MACE-MPA-0 (machine-learned potential) predicts that Nb7Pb [I4/mmm] (remark: without LO-TO splitting) has a top optical phonon of 197 cm⁻¹.
PET-OMat-S (machine-learned potential) predicts that Hf₃Ti₃Ge₂Si [P6̄2m] (remark: without LO-TO splitting) has a top optical phonon of 443 cm⁻¹.
r²SCAN predicts that Fe₂MnAl [I4mm] (remark: without LO-TO splitting) has a top optical phonon of 360 cm⁻¹.
EAM (force field) gives Co4NiAg3 [R-3m] (remark: without LO-TO splitting) a top optical phonon of 267 cm⁻¹.
rVV10 predicts that Hf4Si3GeS4 [I-42m] (remark: without LO-TO splitting) has a top optical phonon of 366 cm⁻¹.
MACE-MPA-0 (machine-learned potential) predicts that CuNb₂O₆ (copper(II) niobate) [P1̄] (remark: not the ground state; without LO-TO splitting) has a top optical phonon of 813 cm⁻¹.
PBEsol gives ScPtPd₂ [P4/mmm] (remark: without LO-TO splitting) a top optical phonon of 222 cm⁻¹.
r²SCAN+rVV10 gives Ag₂TeSeS₂ [Cc] (remark: without LO-TO splitting) a top optical phonon of 349 cm⁻¹.
PBEsol gives RbCN [Pmmn] (on the lattice of KCN) (remark: without LO-TO splitting) a top optical phonon of 2133 cm⁻¹.
PET-OMat-S (machine-learned potential) gives Hf₃Sn [Pm3̄n] (on the lattice of Nb3Sn) (remark: without LO-TO splitting) a top optical phonon of 225 cm⁻¹.
SOGGA gives YFe₂Ga₂C [P4/mmm] (+1.5% biaxial strain in the (001) plane) (remark: without LO-TO splitting) a top optical phonon of 522 cm⁻¹.
PET-MAD-S 1.6 (machine-learned potential) predicts that Ba2Zn2SiGe [P-6m2] (remark: without LO-TO splitting) has a top optical phonon of 245 cm⁻¹.
LDA gives ZrAuZn2 [P4/mmm] (remark: without LO-TO splitting) a top optical phonon of 229 cm⁻¹.
r²SCAN predicts that Ti7TaN8 [Fm-3m] (remark: without LO-TO splitting) has a top optical phonon of 619 cm⁻¹.
GFN1-xTB (tight binding) gives 4H-Ag [P63/mmc] (+1.2% uniaxial strain along [11-20]) (remark: without LO-TO splitting) a top optical phonon of 166 cm⁻¹.
HSE06 predicts that ZnMoO4 [I41/a] (at 12 GPa) (remark: without LO-TO splitting) has a top optical phonon of 922 cm⁻¹. As measured, ZnMoO4 (P2/c) at ambient pressure has a highest zone-centre phonon of 878 cm⁻¹ (powder, FT-Raman).
MACE-MPA-0 (machine-learned potential) gives InGeGaTe₃ [P3m1] (remark: without LO-TO splitting) a top optical phonon of 134 cm⁻¹.
r²SCAN predicts that CrP₂ (chromium diphosphide) [P6₃/mmc] (remark: without LO-TO splitting) has a top optical phonon of 596 cm⁻¹.
HSE06 predicts that CsMg₄PAs₂ [P4/mmm] (+1% biaxial strain in the (100) plane) (remark: without LO-TO splitting) has a top optical phonon of 321 cm⁻¹.
r²SCAN+rVV10 predicts that VO(AsO4) [P21/c] (remark: without LO-TO splitting) has a top optical phonon of 1109 cm⁻¹.
r²SCAN+rVV10 gives Ba₂BiInS₅ [Cmc2₁] (remark: without LO-TO splitting) a top optical phonon of 345 cm⁻¹.
PET-MAD-S 1.6 (machine-learned potential) gives In₅GaSb₆ [P4̄m2] (remark: without LO-TO splitting) a top optical phonon of 202 cm⁻¹.
PET-OMAD-S+D3(BJ) (machine-learned potential) predicts that Be₄CdTe₅ [I4̄m2] (remark: without LO-TO splitting) has a top optical phonon of 537 cm⁻¹.
r²SCAN predicts that CdIn₂GeSbAs₃ [Cm] (+0.75% uniaxial strain along [010]) (remark: doubtful: differences from other cells or methods may come from unequal k-meshes, smearings or other settings; without LO-TO splitting) has a top optical phonon of 249 cm⁻¹.
PBEsol gives PdCuZnAl [F-43m] (remark: without LO-TO splitting) a top optical phonon of 269 cm⁻¹.
PET-OMat-S (machine-learned potential) predicts that BaAs [P6̄2m] (remark: without LO-TO splitting) has a top optical phonon of 225 cm⁻¹.
PET-MAD-S 1.6 (machine-learned potential) gives CuHg₂GaS₄ [I4̄2m] (remark: without LO-TO splitting) a top optical phonon of 313 cm⁻¹.
PBEsol gives HfAuCu₄ [F4̄3m] (+1% biaxial strain in the (001) plane) (remark: without LO-TO splitting) a top optical phonon of 339 cm⁻¹.
r²SCAN predicts that TiSi₄C₅ [P3m1] (remark: without LO-TO splitting) has a top optical phonon of 907 cm⁻¹.
PBEsol predicts that LiCd₂AlTe₄ [I4̄2m] (remark: without LO-TO splitting) has a top optical phonon of 314 cm⁻¹.
HSE06 predicts that KNa2VO4 [I-42m] (remark: without LO-TO splitting) has a top optical phonon of 859 cm⁻¹.
HSE06 gives Ni3C [R-3c] (-1.2% biaxial strain in the (0001) plane) (remark: without LO-TO splitting) a top optical phonon of 703 cm⁻¹.